Experimentally, MnPtGe (P-62c) has a saturation moment per atom of 1.1 μB (powder, 1.8 K, SQUID magnetometry). Within r2SCAN meta-GGA, MnPtGe (P-6m2) is found to have a magnetisation of 0.99 T and a spin polarisation at Fermi level of -29 %. Within r2SCAN+U, BaCaFe4O8 (P-31m) is found to have an elastic constant (C11) of 171 GPa, an elastic constant (C12) of 99.8 GPa, an elastic constant (C13) of 65.6 GPa, an elastic constant (C33) of 141 GPa, an elastic constant (C44) of 45.2 GPa and an elastic constant (C15) of 2.7 GPa. Within r2SCAN+rVV10, Ag3Co(NH3)2(CN)6 (C2/c) is found to have a mean Bader basin volume (Ag) of 23.1 Å³, a mean Bader basin volume (Co) of 7.7 Å³, a mean Bader basin volume (C) of 10.5 Å³, a mean Bader basin volume (N) of 19.3 Å³ and a mean Bader basin volume (H) of 3.9 Å³. Within r2SCAN meta-GGA, sillenite-type bismuth silicon oxide is found to have an electron Frohlich coupling of 2.95, an electron polaron binding of 115 meV, an electron polaron mass of 1.2 m_e, a hole Frohlich coupling of 6.57 and a mean longitudinal polar phonon of 37 meV.